First-principles data

Formula, Symmetry, System, Functional, Bulk modulus [GPa], measured
YCuP2, P4/nmm, -, GGA-PBE, 105, -
EuBaO2, No. 123, -, MACE-MPA-0 (machine-learned potential), 74, -
Al8Mn3O18, No. 13, -, r²SCAN+U, 241, -
Cr, Im-3m, at 2 GPa, PET-OMAD-S (machine-learned potential), 256, "Cr (bcc, Im-3m) at ambient pressure: bulk modulus = 160 GPa"
2H-copper indium oxide, No. 194, -, PET-OMAD-S (machine-learned potential), 132, -
Mn2CuF6, No. 12, -, r²SCAN+U, 85, -
NaInO2, R-3m, -1.5% uniaxial strain along [0001], GGA-PBEsol, 104, -
Ru3ReGd2, No. 194, -, r²SCAN, 176, -
rock-salt scandium(III) nitride, -, -, optB88-vdW, 207, "bulk modulus = 221 GPa (powder, synchrotron XRD in a diamond anvil cell to 53.9 GPa)"
GeCoSi, No. 216, -, GGA-PBEsol, 156, -
TlBi2O4Br, P4/mmm, -, r²SCAN+rVV10, 77, -
InPt5P, No. 123, -, GGA-PBEsol, 235, -